First-principles data

## Si5C in Cmc21, neutral F interstitial, 60-atom cell, C-rich
BEEF-vdW results
remark: doubtful: it includes the strain energy of another functional's geometry
E_f: -3.09 eV

## monoclinic As₂Se₃(010) on a HfO₂(110) [Pca2₁] substrate
r²SCAN+rVV10 with HSE06 band edges results
valence band lineup (As₂Se₃ measured from HfO₂): 1.20 eV
conduction band lineup (As₂Se₃ measured from HfO₂): -2.87 eV

## Zn₂CdMg₂Se₅ in I4̄m2, uniaxially strained by +3.6% along [100]
TASK results
calculated minimum direct band gap: 3.071 eV

## AgYO₂ in P6₃/mmc
r²SCAN, at 300 K with vibrations results
equilibrium volume at 300 K (r2SCAN + phonons): 16.60 Å3/atom

## Sc2InN in P63/mmc
r2SCAN results
CIELAB lightness L*: 76
a* value: -1
b* value: 8
CIELAB chroma C*: 8

## Sn2VF6 in C2/c
r²SCAN+SOC results
orbital magnetic moment of vanadium with spins along the b axis: -0.028 μB

## SnGaAu₆ in R3̄
r2SCAN results
electron occupation of the 5s subshell per tin atom: 1.7
occupied Sn 5s band center relative to the Fermi level: -7.61 eV
electron occupation of the 5p subshell per tin atom: 2.8
occupied Sn 5p band center relative to the Fermi level: -4.36 eV

## MnRb₂Se₂S in P1̄
r²SCAN+rVV10 results
energy above the hull (EAH): 113 meV per atom
cohesive energy per atom: 3.32 eV/atom
crystal density: 3.68 g/cc

## C₄H₈N₁₀O₈ in P1̄, +1.6% biaxial strain in (010), no Poisson relaxation
r²SCAN+rVV10 results
remark: doubtful
hole eff. mass (directional harmonic avg.): 7.324 m0

## ZnCd₃S₃Te in P3m1, (0001) biaxial strain, ε = -3%
r2SCAN results
remark: without LO-TO splitting
highest optical phonon frequency at Γ: 328 cm⁻¹

## CuNi₂Hf₃ in Cmmm
r2SCAN results
volume per atom: 16.1 Å3/atom

## AlSc₃O₆ in R3
r2SCAN results
electron self-trapping energy: 0.53 eV
electron polaron level depth (E_CBM − ε_pol): 1.47 eV
Sc-centered electron polaron level depth: 1.47 eV

## NbTa₄Hf in P3̄m1
r2SCAN results
ε_2 at 3 eV excluding the intraband (Drude) term: 13
ε_2 at 5 eV excluding the intraband (Drude) term: 18

## delta-WC
r2SCAN results
crystal density: 15.62 g/cc
energy above the convex hull of competing phases: -172 meV per atom
cohesive energy per atom: 7.97 eV/atom
N(E_F): 0.14 per eV per atom
expt.: density = 15.8 g/cm³ (297 K, approximate), cohesive energy = 376 kcal/mol

## C₄H₅ON₂I in P1̄, valence-band holes
r²SCAN+SOC results
peak relaxation-time-normalized power factor at 300 K: 7.7 ×10¹⁰ W/(m K² s)
peak relaxation-time-normalized power factor at 600 K: 14 ×10¹⁰ W/(m K² s)
peak relaxation-time-normalized power factor at 900 K: 16 ×10¹⁰ W/(m K² s)

## Cs2OsS4 in P21/m
r²SCAN+rVV10 results
energy above the hull (EAH): 89 meV per atom
cohesive energy per atom: 4.01 eV/atom
crystal density: 4.25 g/cc
formation energy with SOC: -0.800 eV/atom

## M-YTaO4 in C2/c, +2% uniaxial strain along [100]
HSE06 results
volume per atom: 12.3 Å3/atom
expt.: unstrained YTaO4 (P2/c): volume = 12.22 Å³/atom (diffraction)

## Ga₄Ag₂Y₃ in C2/m
r2SCAN results
width of the hyperbolic frequency range: 0.00 eV
average interband ε₂ between 800 and 2500 nm: 30

## Al₁₃Fe₂ in P1̄
r2SCAN results
elastic constant C44: 57.3 GPa
elastic constant C55: 66.1 GPa
elastic constant C66: 62.8 GPa
elastic constant C14: -5.5 GPa
elastic constant C15: -3.4 GPa
elastic constant C16: -4.0 GPa

## monoclinic Lu₂WO₆(101) on an orthorhombic Si₂N₂O(110) substrate
r²SCAN+rVV10 with HSE06 band edges results
valence band lineup (Lu₂WO₆ measured from Si₂N₂O): -1.60 eV
conduction band lineup (Lu₂WO₆ measured from Si₂N₂O): -3.51 eV

## beta-Si₃N₄, C incorporated on the Si sublattice neighboring a Si vacancy (C_Si–V_Si)
PBE0 results
remark: the host may rearrange around C_Si–v_Si(-2); C_Si–v_Si(-4) may not be converged; C_Si–v_Si can rearrange into a lower defect
(-4/-2) charge transition level above the VBM: 3.83 eV

## GaCo₂Nb₂Sb in I4̄2d
GW (G0W0 from r²SCAN) results
quasiparticle renormalization factor Z at the VBM: 0.74
quasiparticle renormalization factor Z at the CBM: 0.75

## amorphous Si53B22Ca18Y7 oxynitride with 30% N
r2SCAN results
remark: a learned potential made the glass
total dielectric constant (electronic + ionic): 8.884

## AuHgCsS₂ in Cmme
r²SCAN+rVV10 results
closest Au–S contact distance: 2.31 Å
closest Hg–S contact distance: 2.62 Å
closest Cs–S contact distance: 3.55 Å